Simulation summary

formula	symmetry	case	experimental value	functional	theoretical band gap [eV]
NiBi6Br	Cm	no spin	-	r2SCAN+rVV10	0.0
orthorhombic In$_3$PAs$_2$	#25	-1% biaxial strain in the (001) plane	unstrained In3PAs2 (alloy, F-43m): band gap = 0.7 eV (0 K, transmission edge and photoluminescence)	DFT-HSE06	0.7
cubic NaMn$_3$V$_4$O$_{12}$	#204	-	-	DFT-r2SCAN	0.0
wurtzite BP	P63mc	+3% uniaxial strain along [0001]	unstrained BP (F-43m): band gap = 2.0 eV (298 K)	GW (G0W0 from PBE)	1.7
monoclinic Na$_3$Pb$_2$Cl$_7$	#8	-	-	r2SCAN+rVV10	4.4
hexagonal LuSCl	#186	-	-	DFT-HSE06	4.5
orthorhombic GaSbO$_4$	#65	-	-	DD-r2SCANH with spin-orbit coupling	4.3
orthorhombic SrTiO$_3$	#38	+3% uniaxial strain along [001], other dimensions held	SrTiO3 (perovskite): band gap = 3.2 eV (n-type anode, band-gap light photon energy)	DFT-PBEsol	2.1
CdI2-type SnSe$_2$	-	nanosheet, 2 layers	bulk SnSe2 (1T layered hexagonal (trigonal), P-3m1): band gap = 1.0 eV (optical absorption)	PBE+D3(BJ)	0.7
CsSnBrCl$_2$ perovskite	#123	-	CsSnBrCl2 (alloy, Pm-3m): band gap = 2.42 eV (diffuse reflectance)	DFT-HSE06	1.0
zincblende AlP	-	at 8 GPa	AlP (zincblende, F-43m) at ambient pressure: band gap = 2.45 eV (298 K, indirect)	DFT-HSE06	2.2